First-principles data

r²SCAN+U run on RbCrCl3 (space group P3121) finished: volumetric mass density = 3.20 g/cm^3, energy relative to competing phases = 9 meV/atom
DFT (PBE) run on TiO2 (space group I4/m) finished: volumetric mass density = 3.63 g/cm^3, energy relative to competing phases = 38 meV/atom, cohesive energy E_c = 6.86 eV atom⁻¹; vs measured: density 3.46 g/cm³ (hollandite TiO2(H)); TiO2 (phase not stated): cohesive energy 1913 kJ/mol (atomisation enthalpy at 298 K)
r²SCAN+rVV10 run on A15 Ti3Hg (space group Pm-3n) finished: volumetric mass density = 8.36 g/cm^3, energy relative to competing phases = -68 meV/atom, cohesive energy E_c = 4.04 eV atom⁻¹, DOS(E_F) = 0.83 per eV per atom
r²SCAN+U+rVV10 run on AgFeCl6 (space group P2/m) finished: volumetric mass density = 3.29 g/cm^3, energy relative to competing phases = 40 meV/atom
r2SCAN meta-GGA run on HgSnF6 (space group R-3) finished: volumetric mass density = 5.91 g/cm^3, energy relative to competing phases = -32 meV/atom, cohesive energy E_c = 3.42 eV atom⁻¹
r2SCAN meta-GGA run on Pt2InSe3 (space group P-3m1) finished: volumetric mass density = 9.46 g/cm^3, energy relative to competing phases = 13 meV/atom, cohesive energy E_c = 4.07 eV atom⁻¹, DOS(E_F) = 0.23 per eV per atom
DFT (PBEsol) run on CdBeSSe (space group P3m1) finished: volumetric mass density = 4.696 g/cm^3, nearest-neighbor distance averaged over all atoms = 2.284 Å, length of lattice vector a = 3.798 Å, c lattice constant = 6.579 Å, mean bond length between the Be site and its 4 nearest neighbours = 2.250 Å
r2SCAN meta-GGA run on MgBeSi2N4 (space group Pc) finished: volumetric mass density = 3.18 g/cm^3, cohesive energy E_c = 5.56 eV atom⁻¹
r2SCAN meta-GGA run on KBi2CuS4 (space group P2/m) finished: volumetric mass density = 5.39 g/cm^3, energy relative to competing phases = 25 meV/atom, cohesive energy E_c = 3.26 eV atom⁻¹
DFT (PBEsol) run on Ru3Pt (space group P-6m2) finished: volumetric mass density = 15.02 g/cm^3, nearest-neighbor distance averaged over all atoms = 2.618 Å, length of lattice vector a = 2.711 Å, c lattice constant = 8.652 Å, mean bond length between the Pt site and its 12 nearest neighbours = 2.733 Å
r²SCAN+rVV10 run on CoO2 (space group I4/m) finished: volumetric mass density = 4.91 g/cm^3, cohesive energy E_c = 4.69 eV atom⁻¹
r2SCAN meta-GGA run on NbMo2O6 (space group P42/mnm) finished: volumetric mass density = 6.10 g/cm^3, energy relative to competing phases = 58 meV/atom, cohesive energy E_c = 6.16 eV atom⁻¹, DOS(E_F) = 0.34 per eV per atom
r2SCAN meta-GGA run on TiBeB (space group P63/mmc) finished: volumetric mass density = 3.87 g/cm^3, energy relative to competing phases = 97 meV/atom, cohesive energy E_c = 5.48 eV atom⁻¹, DOS(E_F) = 0.45 per eV per atom
r2SCAN meta-GGA run on LiLaNi4Si3 (space group Cmcm) finished: volumetric mass density = 6.01 g/cm^3, energy relative to competing phases = 13 meV/atom, cohesive energy E_c = 4.87 eV atom⁻¹, DOS(E_F) = 0.54 per eV per atom
r²SCAN+U run on Ca2CoFeO6 (space group R-3) finished: volumetric mass density = 4.57 g/cm^3, energy relative to competing phases = 59 meV/atom
r²SCAN+rVV10 run on Mn2CuGa (space group P4/nmm) finished: volumetric mass density = 7.50 g/cm^3, cohesive energy E_c = 3.69 eV atom⁻¹, DOS(E_F) = 0.48 per eV per atom
r2SCAN meta-GGA run on ScTi2N2 (space group Immm) finished: volumetric mass density = 4.54 g/cm^3, energy relative to competing phases = 50 meV/atom, cohesive energy E_c = 6.29 eV atom⁻¹, DOS(E_F) = 0.51 per eV per atom
r2SCAN meta-GGA run on Ca3LaSbTe3 (space group P4/nmm) finished: volumetric mass density = 4.75 g/cm^3, energy relative to competing phases = 12 meV/atom, cohesive energy E_c = 4.26 eV atom⁻¹, DOS(E_F) = 0.00 per eV per atom
DFT (PBEsol) run on wolframite InTaO4 (space group P2/c) finished: volumetric mass density = 8.222 g/cm^3, nearest-neighbor distance averaged over all atoms = 1.967 Å, length of lattice vector a = 4.840 Å, length of lattice vector b = 5.809 Å, c lattice constant = 5.169 Å, lattice angle β of the conventional cell = 91.27 deg; vs measured: a = 4.829, b = 5.779, c = 5.159 Å (powder XRD, on the paper's own axes)
r2SCAN meta-GGA run on FrLiS (space group P213) finished: volumetric mass density = 5.15 g/cm^3, energy relative to competing phases = 40 meV/atom
r2SCAN meta-GGA run on RbPd4AuP2 (space group I4/mmm) finished: volumetric mass density = 6.08 g/cm^3, cohesive energy E_c = 3.68 eV atom⁻¹, DOS(E_F) = 0.401 per eV per atom
r2SCAN meta-GGA run on Ru3SnGeS2 (space group R-3m) finished: volumetric mass density = 7.90 g/cm^3, energy relative to competing phases = 208 meV/atom, cohesive energy E_c = 4.77 eV atom⁻¹, DOS(E_F) = 0.24 per eV per atom
r²SCAN+rVV10 run on NaBP2O7 (space group P2/c) finished: volumetric mass density = 2.33 g/cm^3, energy relative to competing phases = 40 meV/atom, cohesive energy E_c = 5.58 eV atom⁻¹
r2SCAN meta-GGA run on CeMg5Ru4 (space group P4/m) finished: volumetric mass density = 6.63 g/cm^3, energy relative to competing phases = 157 meV/atom, cohesive energy E_c = 3.83 eV atom⁻¹, DOS(E_F) = 0.51 per eV per atom